Simulation summary

Q: What does r2SCAN+rVV10 give for C13H18ClNO2S [P-1]?
A: The energy above the convex hull is 173 meV atom⁻¹, the cohesion energy is 4.58 eV atom⁻¹ and the density is 1.47 g/cm3.

Task: estimate the HSE06 result for the complex formed by fluorine replacing oxygen and tin replacing zinc in wurtzite zinc oxide [P63mc] (remark: shallow levels aren't counted).
Answer: maximum stable charge 3 e and lowest stable charge state q_min 1 e

Task: estimate the HSE06 result for CuZn3AlSe2S3 [C222].
Answer: net magnetization 0.00 μ_B/atom

Q: What does r2SCAN + spin-orbit coupling give for RbKVSe2S [C2/m]?
A: The valence-band spin splitting is 0.00 meV, the valence-band spin-splitting coefficient α is 0.00 eV Å, the spin-orbit-induced spin splitting in the conduction band is 0.00 meV and the conduction band spin splitting parameter α_c is 0.00 eV Å.

Q: What does r2SCAN give for AgZn5C3 [P-3]?
A: The V/N is 13.1 Å3/atom.

Task: estimate the r2SCAN with hybrid band edges result for an Al0.9B0.1O0.91N0.39 gate dielectric on gallium nitride (remark: a learned potential made the glass; this method failed a lab check: barrier for electrons).
Answer: conduction band lineup (Al0.9B0.1O0.91N0.39 measured from GaN) 2.19 eV

Task: estimate the r2SCAN result for La3Ni3Bi4 [I-43d].
Answer: unscreened Drude ħω_p 1.39 eV, lowest plasmon energy 13.03 eV, solar absorptance of an opaque sample 54 %, visible light transmittance of a 10 nm film 26 % and interband ε_2 averaged over 800–2500 nm 20

Q: What does r2SCAN+U give for Ra2Cu(OH)6 [P21/c]?
A: The mean Ra Bader volume is 27.1 Å^3, the mean Cu Bader volume is 11.2 Å^3, the mean O Bader volume is 15.8 Å^3 and the mean H Bader volume is 2.2 Å^3.

Q: What does r2SCAN+rVV10 give for CdZnSe2(11-20) surface [P3m1] (CdZnSe2 termination above CdZnSe2)?
A: The mean in-plane tensile surface stress is 0.5 N/m.

Task: estimate the r2SCAN+rVV10 result for Ba5SnCl5 [C2/m].
Answer: Sn-site V_zz 5.34 ×10²¹ V/m² and EFG asymmetry (Sn) 0.98

Q: What does r2SCAN+U+rVV10 give for TlCuMn2Cl8 [P-3]?
A: The energy above the convex hull is 110 meV atom⁻¹, the density is 3.83 g/cm3 and the formation energy with SOC is -1.120 eV atom⁻¹.

Q: What does r2SCAN+U give for Sr6YMn(BO3)6 [P-1] (at 300 K)?
A: The lattice thermal conductivity is 1.9 W/m·K, the phonon thermal conductivity of the isotopically pure crystal is 1.9 W/m·K, the κ_L at 100 nm grain size is 1.6 W/m·K, the phonon thermal diffusivity is 0.84 mm²/s, the volumetric heat capacity at constant volume is 2.29 MJ/(m³ K) and the heat-capacity-weighted mean anharmonic linewidth relative to frequency (%) is 2.7.

Task: estimate the r2SCAN with HSE06 band edges result for samarium replacing cadmium in Cd2GeSiP4 [I-4] (site 2c at 0 0.5 0.25).
Answer: zero-phonon line (ZPL) for hole capture at q = 0 1.72 eV, relaxation energy for hole capture in charge state 0 0.15 eV, average vibrational quantum for hole capture by a center of charge 0 25 meV, classical barrier height E_b for nonradiative h⁺ capture at q = 0 4.09 eV, PL peak position for radiative hole capture by the 0 charge state 1.57 eV and PL band width W(300 K) for hole capture by the 0 state 0.22 eV

Task: estimate the r2SCAN+U result for CoGaO3 [R-3].
Answer: unsigned quadrupole coupling constant (QCC) of Ga 14.6 MHz, highest nuclear quadrupole resonance frequency of gallium 7.28 MHz, O-site V_zz -6.37 ×10²¹ V/m², EFG asymmetry (O) 0.31, unsigned quadrupole coupling constant (QCC) of O 3.94 MHz and highest nuclear quadrupole resonance frequency of oxygen 1.16 MHz

Task: estimate the r2SCAN+rVV10 result for Sr2AuSb [Fm-3m] (remark: without LO-TO splitting).
Answer: maximum zone-center phonon frequency (no LO-TO splitting) 122 cm^-1

Q: What does r2SCAN+U give for Pb2CeFeO6 [R3]?
A: The energy above the convex hull is 198 meV atom⁻¹ and the density is 8.18 g/cm3.

Task: estimate the r2SCAN+U result for CaTi4O8 [P-1].
Answer: c_v at 298 K 0.676 J/g·K

Q: What does r2SCAN+rVV10 give for LaBi2Te4I(0001) surface [R3m] (another cut)?
A: The surface energy σ is 0.15 J/m^2.

Task: estimate the PET-OMat-S (machine-learned potential) result for Ti2Os3P2 [R3m].
Answer: V/N 14.8 Å3/atom

Task: estimate the a dielectric-dependent hybrid + spin-orbit coupling result for bismuth scandate/barium zirconate, strained to LaInO3 (001).
Answer: valence band lineup (BiScO3 measured from BaZrO3) 0.821 eV, calculated bandgap of BiScO3 3.423 eV and calculated bandgap of BaZrO3 5.265 eV

Task: estimate the r2SCAN+U result for MnGe2F6 [P21/c].
Answer: average self-force constant of Mn 156 N/m, average self-force constant of Ge 244 N/m and average self-force constant of F 105 N/m

Task: estimate the HSE06 result for the complex formed by aluminum replacing hafnium and a hydrogen interstitial defect in hafnium oxide [Pca21].
Answer: binding energy E_b (> 0 is attractive) for Al_Hf (q = 0) + H_i (q = +1) ⇌ (Al_Hf–H_i) (q = +1) 0.30 eV, binding energy E_b (> 0 is attractive) for Al_Hf (q = -1) + H_i (q = +1) ⇌ (Al_Hf–H_i) (q = 0) 0.83 eV and binding energy E_b (> 0 is attractive) for Al_Hf (q = -1) + H_i (q = -1) ⇌ (Al_Hf–H_i) (q = -2) -0.02 eV

Q: What does r2SCAN+rVV10 give for C6H8Cl2N4O8 [P21/c]?
A: The energy above the convex hull is 771 meV atom⁻¹, the cohesion energy is 4.04 eV atom⁻¹ and the density is 2.03 g/cm3.

Task: estimate the r2SCAN result for CuMgCr4Se8 [F-43m].
Answer: first-neighbor distance r(Cu–Se) 2.42 Å, first-neighbor distance r(Mg–Se) 2.51 Å and first-neighbor distance r(Cr–Se) 2.53 Å

Q: What does r2SCAN+rVV10 give for CsAgCu2S2 [C2/m]?
A: The Cs-site V_zz is 3.66 ×10²¹ V/m², the EFG asymmetry (Cs) is 0.46, the unsigned quadrupole coupling constant (QCC) of Cs is 0.303 MHz, the highest nuclear quadrupole resonance frequency of cesium is 0.064 MHz, the Ag-site V_zz is -18.8 ×10²¹ V/m² and the EFG asymmetry (Ag) is 0.04.

Q: What does r2SCAN+rVV10 give for Rb2Er2PaS6 [C2/m]?
A: The first-neighbor distance r(Er–S) is 2.72 Å, the first-neighbor distance r(Pa–S) is 2.74 Å and the first-neighbor distance r(Rb–S) is 3.32 Å.

Task: estimate the r2SCAN result for MgScGa [P-62m].
Answer: calculated band-gap energy 0.00 eV

Task: estimate the r2SCAN result for Y6IrO12 [R-3] (at 300 K).
Answer: frequency at 50% cumulative lattice thermal conductivity for 100 nm grains 77 cm^-1 and frequency at 90% cumulative lattice thermal conductivity for 100 nm grains 209 cm^-1

Q: What does r2SCAN+U give for ScVO3 [Pnma]?
A: The a-axis electron effective mass is 3.3 m_e, the electron effective mass m_e* along the c direction is 5.5 m_e and the effective electron mass in the b direction is 29 m_e.

Task: estimate the HSE06 result for cadmium oxide [I4/m] (+3.6% uniaxial strain along [100], other dimensions held) (remark: without LO-TO splitting).
Answer: maximum zone-center phonon frequency (no LO-TO splitting) 529 cm^-1
Measurements on unstrained CdO (rocksalt, Fm-3m) find a highest zone-centre phonon of 262 cm⁻¹ (infrared measurements).

Q: What does r2SCAN+rVV10 give for lithium(110) on Al-terminated Ti2AlN(0001)?
A: The ideal work of separation is 1.90 J/m^2, the W_ad (capped at 2γ_metal) is 1.10 J/m^2, the angle of contact is 0 deg and the interfacial spacing d is 2.17 Å.

Q: What does r2SCAN+rVV10 give for Sn3MgO4 [Amm2] (+3% shear strain between [010] and [100])?
A: The frequency of the lowest Γ-point optical mode (negative values denote imaginary frequencies) is 84.48 cm^-1.